DFT results

With HSE, we obtain for CsPaO₃ (P6₃/mmc) a computed minimum direct energy gap of 4.91 eV. Calculations on α-UO₃ (P3̄m1) with HSE yield a computed band gap Eg of 3.09 eV. Experiment gives UO3 (P-3m1) a band gap of 2.26 eV (film, UV-vis spectroscopy).